With r2SCAN meta-GGA, we obtain for Ir₃NbHf₄ (I4/mmm, no. 139) a states at the Fermi level per eV per atom of its element (Hf 5d) of 0.24, a states at the Fermi level per eV per atom of its element (Nb 4d) of 1.13 and a states at the Fermi level per eV per atom of its element (Ir 5d) of 0.27.
Calculations on orthorhombic Ga (001)/cubic TiN (100) with r²SCAN+rVV10 yield a work of separation of 1.08 J/m², a shortest distance across of 2.15 Å and a contact potential of 1.41 eV.
With r2SCAN meta-GGA, we obtain for TiCa₂O₄ (P2₁/c, no. 14) an energy above hull of 54 meV/atom, a cohesive energy of 6.22 eV/atom and a density of 3.37 g/cm³.
With r2SCAN meta-GGA, we obtain for La2Rh2AsPO2 (P4mm) a mean Bader basin volume (La) of 19.4 Å³, a mean Bader basin volume (Rh) of 17.8 Å³, a mean Bader basin volume (As) of 21.9 Å³, a mean Bader basin volume (P) of 19.7 Å³ and a mean Bader basin volume (O) of 13.4 Å³.
Calculations on AlPt₇Ca₂As₃ (I-4m2, no. 119) with r2SCAN meta-GGA yield a shear modulus of 44.8 GPa, a Young's modulus of 122 GPa, a Poisson ratio of 0.36, a density of 12.1 g/cm³, a hydrostatic bulk modulus of 146 GPa and a universal anisotropy index of 0.13.
With r2SCAN meta-GGA, we obtain for TiNa₂OS₂ (P2₁/c, no. 14) an elastic constant (C44) of 18.6 GPa, an elastic constant (C55) of 20.0 GPa, an elastic constant (C66) of 14.3 GPa, an elastic constant (C15) of -2.2 GPa, an elastic constant (C25) of -2.2 GPa and an elastic constant (C35) of -10.1 GPa.
Calculations on a (110) slab of SnIn₂Te (P-4m2, no. 115) with r2SCAN meta-GGA yield a surface energy of 0.5 J/m².
With r²SCAN+SOC, we obtain for Ir₂Si (Pnma, no. 62) an energy of formation of -0.5 eV per atom.
With r2SCAN meta-GGA, we obtain for Ir₃S₄ (C2/m, no. 12) an elastic constant (C46) of -8.8 GPa.
Calculations on In₅N₄P (R3m, no. 160) with DFT (PBEsol) yield an elastic Debye temperature of 323.0 K.
Calculations on PdCaSi₃ (I4mm, no. 107) with r2SCAN meta-GGA yield a resistivity times mean free path along worst axis of 20.6 ×10⁻¹⁶ Ω m².
Calculations on a (110) slab of Co₅ZrHf₄ (P4/mmm, no. 123) (film 8.8 angstroms in thickness) with HSE06 hybrid DFT yield a spin polarisation near the Fermi level of 8.17 %.
With r²SCAN+rVV10, we obtain for CuOHBr (Pbca, no. 61) a density of 4.77 g/cm³, an energy above competing phases of 13 meV/atom and a cohesive energy of 3.45 eV/atom.
Calculations on AlLaSrS₄ (P2₁/m, no. 11) with r2SCAN meta-GGA (remark: has imaginary modes) yield an electronic permittivity of 5.01, a refractive index of 2.24, a birefringence of 0.089, a reflectance below the gap of 0.146, an electronic polarisability of 23.7 Å³ per formula unit and a highest polar longitudinal frequency of 518 cm-1.
Calculations on PdNa₂H₆ (Fm-3m, no. 225) with r²SCAN+rVV10 yield a shear modulus of 18 GPa and a Young's modulus of 44 GPa.
With r2SCAN meta-GGA, we obtain for Pt₂RbKCs₂C₄ (Cm, no. 8) (biaxial ε∥ = -3%, (010) plane) a lowest optical phonon at the zone centre (negative if imaginary) of -27.60 cm⁻¹.
Calculations on Ca2AgBiSe4 (P2/m) with r²SCAN+rVV10 yield an energy of formation of -1.3 eV per atom.
Calculations on a substitutional F impurity at the S site in PdCuSbS₃ (P2₁2₁2₁, no. 19) (4a position with (x, y, z) = (0.22, 0.13, 0.91)) with r²SCAN with HSE06 band edges (remark: further charges may be stable) yield an emission width at 300 K (hole capture at charge -1) of 0.30 eV.
Calculations on a missing N atom in C₄H₆N₈S₂ (P2₁/c, no. 14) (Wyckoff position 4e at (0.07, 0.72, 0.49)) with r²SCAN+rVV10 with HSE06 band edges (remark: further charges may be stable) yield a unpaired electrons (charge 0) of 1.
With HISS, we obtain for NbMo2C2N (Amm2) a density of states within about 0.2 eV of the Fermi level of 0.097 states/eV per atom, a shear modulus (Hill average) of 274.2 GPa, a Young's modulus (Hill average) of 667.8 GPa, a Poisson's ratio (Hill average) of 0.218, a longitudinal speed of sound in a polycrystal of 9.326 km/s and a transverse speed of sound in a polycrystal of 5.601 km/s.
With HSE06 hybrid DFT, we obtain for In2TeSe2 (I41md) a calculated band gap of 2.2 eV.
Calculations on fluorite-type Sn₂Pt (Fm-3m, no. 225) (biaxial ε∥ = +1.5%, (111) plane) with DFT (PBEsol) yield a volume of 23 Å³ per atom. Experimentally, unstrained Sn2Pt (Fm-3m) has a volume of 22.25 Å³/atom (diffraction).
Calculations on CaHI (P4/nmm) with r²SCAN+rVV10 yield an energy of formation of -1.3 eV per atom.
With r2SCAN meta-GGA, we obtain for Pt₂MnCr (Pmmm, no. 47) a volume of 14 Å³ per atom.